In the lab, RuSi (P213) shows a density of 8.3 g/cm³ (cubic, T^4). According to r²SCAN, FeSi-type ruthenium monosilicide (RuSi) has a 300 K volume of 13.10 Å^3/atom, a density at 300 K of 8.18 g/cm3, a bulk modulus K0 in the static approximation of 222 GPa, a 0 K bulk modulus of 219 GPa, a 300 K bulk modulus of 215 GPa and a heat capacity at constant pressure (T = 300 K) of 43.2 J/(mol K).
In the lab, TiPt3 (Pm-3m) shows a volume of 14.80 Å³/atom (diffraction). According to r²SCAN, L12 TiPt3 (space group Pm-3m) has a 300 K volume of 15.21 Å^3/atom, a density at 300 K of 17.28 g/cm3, a bulk modulus K0 in the static approximation of 258 GPa, a 0 K bulk modulus of 255 GPa, a 300 K bulk modulus of 248 GPa and a heat capacity at constant pressure (T = 300 K) of 98.8 J/(mol K).
In experiments on Al4Pt13Y6 (Im-3m), the volume is 18.30 Å³/atom (293 K, diffraction). At the r²SCAN level, cubic Al4Pt13Y6 (space group Im-3m) shows a 300 K volume of 18.72 Å^3/atom, a density at 300 K of 12.26 g/cm3, a bulk modulus K0 in the static approximation of 157 GPa, a 0 K bulk modulus of 155 GPa, a 300 K bulk modulus of 151 GPa and a heat capacity at constant pressure (T = 300 K) of 557 J/(mol K).
According to r2SCAN+rVV10, tetragonal GaCd2CuTe4 (space group I-42m) has a 300 K volume of 30.81 Å^3/atom, a density at 300 K of 5.85 g/cm3, a bulk modulus K0 in the static approximation of 49 GPa, a 0 K bulk modulus of 48 GPa, a 300 K bulk modulus of 47 GPa and a heat capacity at constant pressure (T = 300 K) of 194.4 J/(mol K).
At the r2SCAN+U level, LuWO4 (space group P2/c) shows a 300 K volume of 11.90 Å^3/atom, a density at 300 K of 9.84 g/cm3, a bulk modulus K0 in the static approximation of 174 GPa, a 0 K bulk modulus of 169 GPa, a 300 K bulk modulus of 165 GPa and a heat capacity at constant pressure (T = 300 K) of 115.8 J/(mol K).
When ScN (Fm-3m) is measured, the volume is 10.94 Å³/atom (diffraction), the density is 4.34 g/cm³ (NaCl type, 298 K), the bulk modulus is 221 GPa (powder, synchrotron XRD in a diamond anvil cell to 53.9 GPa) and the heat capacity is 37.1 J/(mol K) (298.15 K). At the r²SCAN level, rocksalt scandium mononitride (ScN) (space group Fm-3m) shows a 300 K volume of 11.50 Å^3/atom, a density at 300 K of 4.26 g/cm3, a bulk modulus K0 in the static approximation of 213 GPa, a 0 K bulk modulus of 208 GPa, a 300 K bulk modulus of 205 GPa and a heat capacity at constant pressure (T = 300 K) of 38.2 J/(mol K).
At the r²SCAN level, triclinic Al3GaO6 (space group P-1) shows a 300 K volume of 9.69 Å^3/atom, a density at 300 K of 4.23 g/cm3, a bulk modulus K0 in the static approximation of 198 GPa, a 0 K bulk modulus of 193 GPa, a 300 K bulk modulus of 192 GPa and a heat capacity at constant pressure (T = 300 K) of 166 J/(mol K).
When BeP2 (phase not stated) is measured, the density is 2.49 g/cm³. According to r²SCAN, monoclinic beryllium diphosphide (BeP2) (space group C2/c) has a 300 K volume of 15.95 Å^3/atom, a density at 300 K of 2.46 g/cm3, a bulk modulus K0 in the static approximation of 95 GPa, a 0 K bulk modulus of 92 GPa, a 300 K bulk modulus of 91 GPa and a heat capacity at constant pressure (T = 300 K) of 54.9 J/(mol K).
In the lab, CuBaTe2O7 (Ama2) shows a volume of 13.85 Å³/atom (diffraction). According to r²SCAN, orthorhombic CuBaTe2O7 (space group Ama2) has a 300 K volume of 14.25 Å^3/atom, a density at 300 K of 6.02 g/cm3, a bulk modulus K0 in the static approximation of 80 GPa, a 0 K bulk modulus of 77 GPa, a 300 K bulk modulus of 75 GPa and a heat capacity at constant pressure (T = 300 K) of 216 J/(mol K).
In experiments on Cu (Fm-3m), the volume is 11.81 Å³/atom (diffraction), the density is 8.96 g/cm³ (cubic, 298 K), the bulk modulus is 140 GPa (fcc) and the heat capacity is 24.3 J/(mol K) (293 K). According to r²SCAN, Cu (space group Fm-3m) has a 300 K volume of 11.61 Å^3/atom, a density at 300 K of 9.09 g/cm3, a bulk modulus K0 in the static approximation of 163 GPa, a 0 K bulk modulus of 159 GPa, a 300 K bulk modulus of 153 GPa and a heat capacity at constant pressure (T = 300 K) of 24.4 J/(mol K).
In experiments on RhTe2 (P-3m1), the density is 8.26 g/cm³ (X-ray density). In experiments on RhTe2 (Pa-3), the volume is 22.27 Å³/atom (diffraction). At the r2SCAN+rVV10 level, CdI2-type rhodium ditelluride (RhTe2) shows a 300 K volume of 24.29 Å^3/atom, a density at 300 K of 8.16 g/cm3, a bulk modulus K0 in the static approximation of 54 GPa, a 0 K bulk modulus of 52 GPa, a 300 K bulk modulus of 48 GPa and a heat capacity at constant pressure (T = 300 K) of 74.4 J/(mol K).
When NiGe (Pnma) is measured, the volume is 13.40 Å³/atom (diffraction). According to r²SCAN, orthorhombic NiGe (space group Pnma) has a 300 K volume of 13.46 Å^3/atom, a density at 300 K of 8.10 g/cm3, a bulk modulus K0 in the static approximation of 146 GPa, a 0 K bulk modulus of 143 GPa, a 300 K bulk modulus of 138 GPa and a heat capacity at constant pressure (T = 300 K) of 47.8 J/(mol K).
According to r²SCAN, monoclinic Al3GaN4 (space group Cm) has a 300 K volume of 10.74 Å^3/atom, a density at 300 K of 3.99 g/cm3, a bulk modulus K0 in the static approximation of 207 GPa, a 0 K bulk modulus of 202 GPa, a 300 K bulk modulus of 201 GPa and a heat capacity at constant pressure (T = 300 K) of 125.6 J/(mol K).
As measured, CaN2 (I4/mmm) has a bulk modulus of 89 GPa (298 K, synchrotron powder XRD in a diamond-anvil cell). According to r²SCAN, tetragonal calcium pernitride (CaN2) (space group I4/mmm) has a 300 K volume of 13.20 Å^3/atom, a density at 300 K of 2.86 g/cm3, a bulk modulus K0 in the static approximation of 82 GPa, a 0 K bulk modulus of 78 GPa, a 300 K bulk modulus of 75 GPa and a heat capacity at constant pressure (T = 300 K) of 62.1 J/(mol K).
Experimentally, CaSi (Cmcm) has a volume of 24.22 Å³/atom (diffraction), a density of 2.39 g/cm³ and a heat capacity of 46.42 J/(mol K) (orthorhombic, 298.15 K). According to r²SCAN, CrB-type calcium monosilicide (CaSi) (space group Cmcm) has a 300 K volume of 24.03 Å^3/atom, a density at 300 K of 2.35 g/cm3, a bulk modulus K0 in the static approximation of 56 GPa, a 0 K bulk modulus of 55 GPa, a 300 K bulk modulus of 54 GPa and a heat capacity at constant pressure (T = 300 K) of 46.8 J/(mol K).
Experimentally, BaFe2O4 (Cmc21) has a volume of 15.40 Å³/atom (diffraction) and a density of 4.806 g/cm³ (orthorhombic, X-ray density, XRD Rietveld refinement). At the r2SCAN+U level, orthorhombic barium monoferrite (BaFe2O4) (space group Cmc2_1) shows a 300 K volume of 15.77 Å^3/atom, a density at 300 K of 4.71 g/cm3, a bulk modulus K0 in the static approximation of 72 GPa, a 0 K bulk modulus of 70 GPa, a 300 K bulk modulus of 69 GPa and a heat capacity at constant pressure (T = 300 K) of 140.0 J/(mol K).